Calculated properties

Task: estimate the DFT (r2SCAN) result for NaGeNbO<sub>5</sub> (C2/c, No. 15).
Answer: volume 12.9 Å³ per atom
When NaGeNbO5 (P21/c) is measured, the volume is 12.87 Å³/atom (diffraction).

Q: What does DFT (r2SCAN) give for Al2GaN3 (I4/mmm)?
A: The volume is 8.6 Å³ per atom.

Q: What does r²SCAN+rVV10 give for barium zinc fluoride (Cmc2<sub>1</sub>, No. 36)?
A: The volume is 14.5 Å³ per atom.
Experiment gives it a volume of 14.79 Å³/atom (50 K, diffraction).

Task: estimate the DFT (r2SCAN) result for Cs<sub>4</sub>Ni<sub>3</sub>RhO<sub>8</sub> (Amm2, No. 38).
Answer: volume 22.3 Å³ per atom

Q: What does GFN1-xTB (tight binding) give for wurtzite SiGe (P63mc) (+3.6% biaxial strain in the (0001) plane)?
A: The volume is 24.5 Å³ per atom.

Task: estimate the PET-OMat-S (machine-learned potential) result for InAl<sub>2</sub>N<sub>3</sub> (I-4m2, No. 119).
Answer: volume 12.3 Å³ per atom

Task: estimate the r²SCAN+U result for Na2MoO3(SeO3) (P213).
Answer: volume 14.5 Å³ per atom
Experimentally, Na2MoO3(SeO3) (P213) has a volume of 14.69 Å³/atom (diffraction).

Task: estimate the DFT (PBEsol) result for AlBP<sub>2</sub> (P-4m2, No. 115).
Answer: volume 15.7 Å³ per atom

Task: estimate the r²SCAN+rVV10 result for CuSb<sub>3</sub> (R-3m, No. 166).
Answer: volume 23.7 Å³ per atom

Task: estimate the DFT (r2SCAN) result for Tl<sub>4</sub>(OCN)Cl<sub>3</sub> (P4mm, No. 99).
Answer: volume 24.7 Å³ per atom

Task: estimate the DFT (PBEsol) result for ordered Mg<sub>0.5</sub>Zn<sub>0.5</sub>Se (R3m, No. 160).
Answer: volume 24.2 Å³ per atom

Q: What does hybrid DFT (HSE06) give for Rb<sub>2</sub>Pt<sub>3</sub>S<sub>4</sub> (Fmmm, No. 69)?
A: The volume is 25.9 Å³ per atom.
Experiment gives it a volume of 25.59 Å³/atom (diffraction).